Simulation summary

crystal, space group, system, experiment, functional, theoretical VBM–CBM gap [eV]
Cs4I3Cl, "Cmmm, orthorhombic", -, -, HSE06, 4.91
LiAgHgTaTe4, P222, -, -, PBEsol, 0.00
alpha-magnesium sesquicarbide, -, biaxially strained by -1% in the (001) plane, -, r²SCANh, 2.65
Zr2AuZn, "P4/mmm, tetragonal", "(110)-oriented surface, 4.4 Å slab", -, HSE06, 0.00
InAl2B2As5, "P1, triclinic", ordered P1 structure with 63% unlike-atom pairs, -, PBEsol, 0.50
Pd6ZnSb, "P4/mmm, tetragonal", -, -, r²SCAN, 0.00
bismuth titanate (Bi4Ti3O12), "I4/mmm, tetragonal", -, Bi4Ti3O12 (phase not stated): band gap 3.1 eV, HSE06, 2.84
Cu4Ag, "P4/nmm, tetragonal", -, -, r²SCAN, 0.00
pyrite-type zinc disulfide, -, -, band gap 2.7 eV, r²SCANh, 2.47
LiGaS2, I-42d, -, "LiGaS2 (Pna21): band gap 3.93 eV (300 K, optical absorption)", HSE06, 4.25
Cs2ZrMoO6, "Fm-3m, cubic", -, -, HSE06, 2.57
Ba10TiRu4O20, Fmm2, -, -, HSE06, 0.00
delafossite YCuO2, "R-3m, rhombohedral", "+4.5% shear, axes [11-20] and [1-100]", unstrained YCuO2 (phase not stated): optical gap 3.5 eV, HSE06, 3.83
InGaAlPTe3, "Cm, monoclinic", -, -, r²SCANh, 0.99
Zr2Fe3Si, P63/mmc, "(10-10) surface, 8.5 Å film", -, HSE06, 0.00
ThCr2Si2-type GdIr2Si2, -, biaxially strained by +2% in the (001) plane, -, PBEsol, 0.00
zirconium monotelluride (ZrTe), "Fm-3m, cubic", -, -, SCAN, 0.00
ZrMoN2, "Pmmn, orthorhombic", -, -, MN15-L, 0.00
FrKNaBi, "P-3m1, trigonal", -, -, r²SCAN+D3(BJ)+SOC, 0.00
CaRuBN, "P4/nmm, tetragonal", -, -, r²SCAN, 0.00
Rh2HfIn, "I4/mmm, tetragonal", -, -, r²SCAN, 0.00
InGaAl5P7, "R3m, rhombohedral", -, -, PBEsol, 1.00
lithium fluorosulfonate (LiSO3F), "C2/m, monoclinic", -, -, r²SCAN+rVV10, 6.83
NaSnGaF6, P3, -, -, TASK, 6.04